Computed values

Crystal  Symmetry  Case  Theory  Remark  Result  expt.
K₂SrU₂O₇  No. 139  -  r²SCAN+U  -  modulus of the U atomic spin moment with SO coupling 0.79 Bohr magnetons  -
LaPtI  -  tellurium substituting for iodine (TeI) in a sheet, 1 out of 8  HSE06  doubtful  conduction band minimum below the vacuum level 4.7 eV  -
ZrRhPdAl  No. 119  -  r2SCAN  -  worst-axis resistivity scaling figure of merit ρ_0 × λ 57.9 ×10⁻¹⁶ Ω m²  -
C₁₅H₁₅NO₃  No. 4  -  r²SCAN+rVV10  -  nitrogen 2p occupation number per atom 3.5; barycentre of the filled part of the N 2p band referenced to the valence band edge E_v -5.52 eV  -
Ag₂CdSiTe₂Se₂  No. 42  -  r²SCAN+rVV10 shifted to the HSE06 gap  -  calculated absorption edge offset above E_g 0.37 eV; direct absorption onset at α = 10 μm⁻¹ 2.51 eV; direct-transition absorption coefficient α(589 nm) 7.4 per μm; maximum theoretical PV efficiency for a 0.5-micrometer-thick absorber (direct absorption only) 22.8 %  -
Nb₃P  No. 86  -  r2SCAN  -  formation enthalpy -0.7 eV atom⁻¹  -
Mn₂RhIr₉  No. 123  -  r2SCAN  -  mean Bader basin volume V_Bader of Mn 9.0 Å³; mean Bader basin volume V_Bader of Rh 12.6 Å³; mean Bader basin volume V_Bader of Ir 15.2 Å³  -
Cu₂PtCl₆  No. 148  -  r²SCAN+rVV10  -  conduction-band density-of-states effective mass 7.3 m₀; conduction-band effective DOS at 300 K 5e+20 cm⁻³; energy difference between the first and second conduction bands 0.11 eV; effective hole mass 7.9 m₀; density of states effective mass of holes 20 m₀; effective density of states in the valence band at 300 K 2.3e+21 cm⁻³  -
Cs₂TcCl₅F  No. 107  -  r²SCAN+rVV10 shifted to the HSE06 gap  -  real part of the refractive index at 589 nm with the electric field perpendicular to c 1.87; refractive index along the c axis at 589 nm 1.78  -
La₄Y₃ScTe₈  No. 166  -  r²SCAN+rVV10  -  lanthanum 5d occupation number per atom 2.3; lanthanum 4f occupation number per atom 0.2; centre of gravity of the occupied La 4f states with respect to the Fermi energy -1.90 eV; yttrium 4d occupation number per atom 2.2; scandium 3d occupation number per atom 1.9; centre of gravity of the occupied Sc 3d states with respect to the Fermi energy -2.56 eV  -
V6OsCo  Pm-3  -  SevenNet-l3i5 (machine-learned potential)  -  atomic volume 13 Å^3/atom  -
K₂LiGaF₆  No. 225  vacant fluorine site (VF)  r²SCAN with HSE06 band edges  -  (0/+) charge transition level above the VBM 6.19 eV; (0/+) charge transition level below the CBM 2.84 eV; (-/0) charge transition level above the VBM 6.63 eV; (-/0) charge transition level below the CBM 2.39 eV  -
potassium thiogallate  No. 15  -  HSE06  -  calculated minimum direct band gap 3.83 eV; calculated E_g^SOC 3.83 eV  -
Ag2ReCl6  R-3  -  r²SCAN+rVV10  -  shear modulus 8.4 GPa; Young's modulus of elasticity 22.9 GPa; Poisson ratio 0.37; ρ 5.04 g/cc; inverse volume compressibility 28.1 GPa; universal anisotropy index A^U 0.48  -
quaternary Heusler MnCoRhSn  -  -  r2SCAN  -  saturation magnetic polarisation J_s 1.04 T; spin polarisation at the Fermi level 43 %  saturation moment per atom = 1.208 μB (5 K, SQUID magnetometry)
ordered Mg₀.₂₅Zn₀.₇₅S₀.₂₅Te₀.₇₅  No. 25  -  PBEsol  -  Voigt–Reuss–Hill shear modulus 21.70 GPa; modulus of elasticity (Hill average) 57.04 GPa; maximum zone-centre phonon frequency ω_max of the modelled cell 329.9 cm⁻¹; Mg₄STe₃–Zn₄STe₃ mixing energy (Pmm2 endmembers as reference) -18.62 meV atom⁻¹; Poisson's ratio (Voigt–Reuss–Hill average) 0.315; isotropic aggregate V_P 4.022 km/s  -
Sr₅Sb₂OTe  No. 123  -  r2SCAN  -  lowest zone-center optical phonon frequency (negative if imaginary) 40.96 cm⁻¹  -
Ga6AlN3As4  Imm2  -  HSE06  -  calculated bandgap 0.4 eV  -
Sr2N2Cl  C2/c  -  HISS  -  atomic volume 20 Å^3/atom  -
Li₂Sr₂Nb₃O₁₀  No. 139  u: 4.1, double counting: following, bands: pbesol, kelvin: 600  PBEsol+DMFT at 600 K with U = 4.1 eV, paramagnetic  -  paramagnetic DMFT band gap 0.0 eV; DFT+DMFT mass enhancement factor 1.21; DMFT Sommerfeld coefficient per mole of formula units 12.8 mJ/(mol K²); maximum persistent local magnetic moment along one axis in the paramagnetic state (DMFT) 0.21 Bohr magnetons; largest unscreened (instantaneous) local moment along one axis within DMFT 1.425 Bohr magnetons  -
MgAg4Ga  P4/mmm  -  r2SCAN  -  formation enthalpy 0.0 eV atom⁻¹  -
R-3m Al4C3(0001) on F-43m BP(111)A, fit 2  -  -  r²SCAN+rVV10 with HSE06 band edges  -  ΔE_v (Al₄C₃ relative to BP) -0.476 eV; ΔE_c (Al₄C₃ relative to BP) -0.283 eV  -
beta-NaFeO2-type zinc germanium nitride  -  neutral vacant germanium site (VGe), Ge-rich limit  r2SCAN  ends as N on Ge's site beside a vacancy of N  formation enthalpy 7.3 eV  -
Fm3̄m RbCl(110) on top of Fd3̄m Si(110), coincidence cell 2  -  -  r²SCAN+rVV10  -  W_sep 0.382 J/m²; minimum atom–atom distance between film and substrate 2.26 Å; interface dipole potential -2.49 eV  -